Calculated properties

Cr3FeRh4 (I4/mmm) | DFT-r2SCAN | E_form -0.2 eV/atom
cadmium metaborate (I4/m) | PBEsol+D3(BJ) | CBM effective mass 0.60 mₑ
C4H6ClCuN10 (P2/c) | r2SCAN+rVV10 | energy above the hull (EAH) 385 meV/atom | E_coh per atom 4.34 eV/atom | density ρ 1.98 g/cm^3
Ni14RhGe (Amm2) | DFT-r2SCAN | avg. Bader vol. (Ni) 10.7 Å3 | avg. Bader vol. (Rh) 14.1 Å3 | avg. Bader vol. (Ge) 12.0 Å3
ThHf2ZrN4 (R-3m) | DFT-r2SCAN | computed band-gap energy 0.0 eV
Na4Mn2O5 (Fddd) | r2SCAN+U | density of states effective mass for electrons 6.5 mₑ | electron effective density of states (Nc) at room temperature 4.1e+20 cm⁻³ | separation between the lowest conduction band and the next one of the same spin 0.00 eV | effective mass of holes 7.9 mₑ | density of states effective mass of holes 16 mₑ | effective density of states for holes at room temperature 1.6e+21 cm⁻³
GdTbCu2O4 (P-3m1) | DFT-r2SCAN | nearest-neighbour Cu–O distance 1.80 Å | nearest-neighbour Tb–O distance 2.31 Å | nearest-neighbour Gd–O distance 2.32 Å
Ga2AlN3 (Cm) | MACE-MPA-0 (machine-learned potential) | volume 11 Å³ per atom
BaPt3 (R-3m) | DFT-r2SCAN | unscreened Drude plasma energy 5.57 eV | minimum principal-axis bare plasma energy ħω_p,min 1.54 eV | lowest volume plasmon energy Ep 20.43 eV | plasmonic quality factor −ε1/ε2 at 633 nm 0.43 | fraction of incident sunlight absorbed by an opaque specimen 41 %
yttrium trifluoride (P6_3/m), Cu in an interstitial position | r2SCAN with HSE06 band edges (remark: further charges may be stable) | zero-phonon line for electron capture in charge state +2 6.56 eV | relaxation energy E_rel (electron capture, initial charge +2) 1.91 eV | mean phonon energy Eph for capture of an electron by the +2 charge state 46 meV | S (Huang–Rhys, lower bound) for e⁻ capture at q = +2 41.9 | luminescence band maximum for radiative capture of an electron by the defect with charge +2 4.65 eV
Mg2AgAu9 (P4/mmm) | DFT-r2SCAN | volume 17 Å³ per atom
Mg3Al (P6_3/mmc), (20-21)-oriented surface | DFT-r2SCAN | surface energy σ 0.7 J/m²
Rb2TlInSe4 (I-4) | r2SCAN+rVV10 shifted to the HSE06 gap | computed onset–gap separation (E_onset − E_gap) 0.09 eV | absorption threshold for vertical transitions at α = 10 μm⁻¹ 2.61 eV | absorption coefficient at 589 nm from direct transitions 2.3 per μm | maximum theoretical PV efficiency for a 0.5-micrometer-thick absorber (direct absorption only) 25.5 %
PbZr0.5Ti0.5O3/K0.5Ag0.5NbO3 heterojunction on PbSnO3(001) | a dielectric-dependent hybrid+SOC (remark: this method failed a lab check: barrier for electrons) | conduction-band edge of K0.5Ag0.5NbO3 above that of PbZr0.5Ti0.5O3 -0.992 eV
CaLaNi4Si2 (P-6m2) | DFT-r2SCAN | 11 component of the elastic stiffness tensor in Voigt notation 217 GPa | 12 component of the elastic stiffness tensor in Voigt notation 77.2 GPa | 13 component of the elastic stiffness tensor in Voigt notation 47.7 GPa | 33 component of the elastic stiffness tensor in Voigt notation 139 GPa | 44 component of the elastic stiffness tensor in Voigt notation 21.4 GPa
ZrCu2Ni2Ga (Imm2), -0.5% biaxial strain in the (001) plane | DFT-r2SCAN | lowest Γ-point phonon frequency excluding acoustic modes (imaginary reported as negative) 74.69 cm^-1
Hf3Sb (I-4) | DFT-r2SCAN | DOS at EF with SOC 0.56 per eV per atom
B5AsP4 (C2221), (110) surface | r2SCAN+rVV10 | surface energy σ 2.3 J/m²
K3US4 (P2/c) | r2SCAN+rVV10 | nearest-neighbour U–S distance 2.55 Å | nearest-neighbour K–S distance 3.04 Å
Ca4Mg3CdAs4I4 (P-3m1) | DFT-HSE06 | volume 31 Å³ per atom
Zr3Pd2 (P4/mbm) | DFT-r2SCAN | avg. Bader vol. (Zr) 17.0 Å3 | avg. Bader vol. (Pd) 24.0 Å3
Os3Si (Fm-3m) | DFT-PBEsol | electronic density of states near the Fermi level (within about 0.2 eV) 1.361 states/eV per atom | avg. Fermi velocity vF 2.889 10⁵ m/s
InNbO4 (P2/c) | PET-OMAD-S (machine-learned potential) | volume 12 Å³ per atom [experiment: volume 11.96 Å³/atom (diffraction)]
C16H26Cl2N4O4Pt (P-1) | r2SCAN+rVV10 | computed minimum direct band gap 1.94 eV | computed band gap including spin-orbit coupling 1.94 eV
Li3AlMo2O6(AsO4)2 (P-1) | DFT-r2SCAN | highest infrared-active longitudinal optical mode frequency 1001 cm^-1
CsGdMnTe3 (Cmcm) | r2SCAN+rVV10 | volume 37 Å³ per atom
Ta(100)/SnSe monolayer junction | r2SCAN+rVV10 (remark: the sheet didn't stay whole) | unrelaxed W_sep 4.191 J/m² | work function Φ of the contact 3.918 eV | change in vacuum level upon adsorption of the 2D material 0.540 eV
GeP4 (P2_1/c) | DFT-HSE06 | computed band-gap energy 0.0 eV
TlReF6 (R-3m) | r2SCAN shifted to the HSE06 gap | RI at 589 nm (polarization ⊥ c) 0.84 | RI at 589 nm (along c) 1.44
Fe11Mo6O32 (P-42m) | r2SCAN+U | volume 12 Å³ per atom
Mn24HfSi7O32F16 (Cm) | r2SCAN+U | computed band gap including spin-orbit coupling 2.95 eV
KAlTiGeO6 (C2) | DFT-r2SCAN | electron self-trapping energy 1.04 eV | self-trapped electron level depth 2.30 eV | self-trapping energy of a metal- or metalloid-centered electron polaron 1.04 eV